First-principles data

According to DFT-HSE06, Ba2BiCoO5 in Cmc21 has a calculated Eg^dir of 2.61 eV and a calculated band gap with SOC of 2.58 eV.
According to DFT-r2SCAN, the (110) surface of CuPd5S8 in F-43m has a surface energy γ of 0.69 J/m2.
According to r2SCAN+rVV10, I4/mcm Zr2Si(001) on I41md NbP(001) has a closest atomic contact across the interface of 2.78 angstrom.
At the optPBE-vdW level, C4H5N3O2 in #1 (at 1 GPa) shows an atomic volume of 9.1 A^3/atom. When C4H5N3O2 (P1) at ambient pressure is measured, the volume is 9.69 Å³/atom (105 K, diffraction).
At the DFT-r2SCAN level, an interstitial H atom (H_{i}) in Pt3Si2 in #63 shows a binding energy (BE) of one additional H atom of -0.71 eV, a relaxation volume of one H interstitial of 3.0 Å3 and a Δμ_tot of the cell upon incorporation of a single H atom of 0.00 μ_B.
At the r2SCAN+rVV10 level, the (010) SnAuF6 surface in #2 (terminated by F over F and F) shows a surface energy γ of 0.22 J/m2.
According to DFT-PBEsol, HgRb2GeSe4 in #121 has a minimum optical phonon frequency ω_min at the Γ point (imaginary modes negative) of 36.28 cm⁻¹.
According to r2SCAN+rVV10, Nb(110) (Im-3m) deposited on NbTe4(100) (P4/mcc) has a work per unit area to separate the interface into two free surfaces of 1.99 J/m2, a closest atomic contact across the interface of 2.65 angstrom and a ΔΦ (Nb relative to NbTe4) of -0.137 eV.